BaNbO2N in P4mm, No. 99
functional: r2SCAN
ordinary refractive index: 2.302
refractive index for polarisation parallel to the c-axis: 2.341

tetragonal HfH2(101) grown on hexagonal Zn(0001)
functional: r2SCAN+rVV10
interface separation energy: 1.48 J m⁻²
shortest interatomic distance across the interface: 1.99 Å
contact potential difference Φ(HfH2) − Φ(Zn): -0.43 eV

Ag2Al2TeSe3 in C2, No. 5, Vac_Se, Wyckoff position 4c at (0.25, 0.27, 0.71)
functional: r2SCAN+rVV10 with HSE06 band edges
unpaired-spin count for q = +2: 0.00
unpaired-spin count for q = 0: 0.00
unpaired-spin count for q = -1: 1

Ti3VRh2 in P4/mmm
functional: r2SCAN
shear modulus μ: 63.1 GPa
Young's modulus (Y): 169 GPa
Poisson's coefficient ν: 0.34
volumetric mass density: 7.45 g cm⁻³
bulk modulus: 175 GPa
elastic anisotropy (universal index): 0.38

C6H8FeN4O3 in P-1, No. 2
functional: r2SCAN+rVV10
computed E_g (direct): 2.23 eV

CrB-type PrGa
functional: r2SCAN
cell volume per atom: 27.0 Å³ per atom
observed: volume = 26.45 Å³/atom (diffraction)

Fe3IrO6 in Ia-3, No. 206
functional: HSE06
formation enthalpy: -1.45 eV per atom

NaTa3O8 in Ibam, No. 72, Ta_Na, under the most favorable growth conditions for the defect
functional: r2SCAN with HSE06 band edges
remark: further charges may be stable
midgap formation energy: -3.80 eV

TaCo2Cu in I4/mmm, No. 139
functional: r2SCAN + spin-orbit coupling
MCA constant: -1.02 MJ/m³
magnetic anisotropy ΔE: -0.16 meV per magnetic atom

Cr2O(PO4) in C2/c, No. 15
functional: r2SCAN+U
formation energy relative to the convex hull: 40 meV/atom
volumetric mass density: 3.99 g cm⁻³

rhombohedral YOF in R-3m, No. 166, Mg_i diffusion, 2+ charge state
functional: r2SCAN
remark: The lowest form's or the saddle's largest moves, in the smaller cell and then in HSE06, add up to over 0.8 Å, so HSE06's value is less sure
migration barrier for 3D percolation: 3.23 eV

Zr2CoGa8 in P4/mmm
functional: r2SCAN
electric field gradient (EFG) V_zz at zirconium nuclei: -1.41 ×10²¹ V/m²
EFG asymmetry parameter η at the Zr site: 0.00
absolute value of the nuclear quadrupole coupling constant of zirconium: 5.99 MHz
highest-frequency Zr NQR line: 1.80 MHz
electric field gradient (EFG) V_zz at cobalt nuclei: 1.51 ×10²¹ V/m²
EFG asymmetry parameter η at the Co site: 0.00

Li2SrSnSe4 in I-42m, No. 121
functional: r2SCAN+rVV10
cell volume per atom: 25.2 Å³ per atom

NbV3W4 in P4/mmm, No. 123
functional: r2SCAN
unscreened Drude ħω_p: 7.40 eV
lowest plasmon frequency: 15.33 eV
Q_LSP (−ε′/ε″) at 633 nm: 0.03
fraction of incident sunlight absorbed by an opaque specimen: 34 %
visible transmittance T_vis at a film thickness of 10 nm: 18 %
hyperbolic window width: 0.00 eV

NaPb2CeS4 in P2/m, No. 10
functional: r2SCAN+rVV10
m_h* (∥ b): 26 m₀

amorphous Si62C38 (at.%, 2.555 g/cm3)
functional: r2SCAN with HSE06's shift
remark: a learned potential made the glass; this method failed a lab check: refractive index
refractive index at 633 nm: 3.352

YCoF6 in R-3, No. 148
functional: r2SCAN
remark: doubtful: the run may have ended in a false, metastable or unconverged electronic or spin state; without LO-TO splitting
highest optical phonon frequency at Γ: 603 cm^-1

BiAlS in C2/m, No. 12
functional: r2SCAN+rVV10
cell volume per atom: 28.1 Å³ per atom

BaSrAg2As2 in P-3m1, No. 164
functional: r2SCAN+rVV10
phonon free energy at 50 K: 19 meV/atom
phonon free energy at 100 K: 12 meV/atom
phonon free energy at 200 K: -15 meV/atom
phonon free energy at 298 K: -55 meV/atom
phonon free energy at 600 K: -220 meV/atom
phonon free energy at 1000 K: -500 meV/atom

C14H12N4 in P-1, No. 2
functional: r2SCAN+rVV10
cell volume per atom: 9.5 Å³ per atom

BaSrBi2O6 in P21, No. 4, 300 K
functional: r2SCAN
third- to second-order force ratio F_3/F_2 in percent at classical thermal displacements: 18
4ph percentage of the scattering rate of heat-carrying modes: 12
percentage of lattice thermal conductivity from wave-like tunnelling: 33

V2MoRu in P4/mmm
functional: r2SCAN
interband ε_2 at 0.5 eV: 61
interband ε_2 at 0.75 eV: 110
interband ε_2 at 1 eV: 73
interband ε_2 at 1.25 eV: 47
interband ε_2 at 1.5 eV: 40
interband ε_2 at 2 eV: 34

Na2BaS2 in P-3m1, No. 164
functional: r2SCAN+rVV10
m_e* in the ab plane: 0.54 m₀
c-axis electron effective mass: 1.5 m₀

delafossite AgAlO2 in R-3m, N on O's site
functional: r2SCAN with HSE06 band edges
acceptor ionization energy (0/1−): 1.18 eV
(0/1−) CTL below the CBM: 1.62 eV

rock-salt CdO, O_i, under the most favorable growth conditions for the defect
functional: r2SCAN with HSE06 band edges
remark: further charges may be stable
E_form at the VBM (q = 0): 2.77 eV

Mg2NiPt in I4/mmm, No. 139
functional: r2SCAN
Re(ε) at 633 nm: -8.6
dielectric loss factor ε″ at 633 nm wavelength: 15

orthorhombic BaH2(100) grown on hexagonal WSe2(0001)
functional: r2SCAN+rVV10
interface separation energy: 0.355 J m⁻²
shortest interatomic distance across the interface: 2.80 Å
interface dipole Δ: -0.148 eV

Ba2Sr2In3 in R-3m, No. 166
functional: r2SCAN
incompressibility: 20 GPa

MgInAlF6 in P312, No. 149
functional: r2SCAN
average self-force constant of Mg: 203 N/m
average self-force constant of In: 24 N/m
average self-force constant of Al: 391 N/m
average self-force constant of F: 136 N/m

La2Pt4In3Ge in P-4m2, No. 115
functional: r2SCAN
D(E_F) with spin-orbit interaction: 0.56 per eV per atom

Ti4Ge2N7 in R3m, No. 160
functional: r2SCAN, from the optical spectrum
Drude plasma frequency: 2.06 eV

Ag2Al2SeS3 in C2, No. 5, Vac_Al
functional: r2SCAN with HSE06 band edges
relaxation energy for hole capture in charge state -2: 0.13 eV
free-to-bound emission linewidth at 300 K (hole capture in charge state -2): 0.19 eV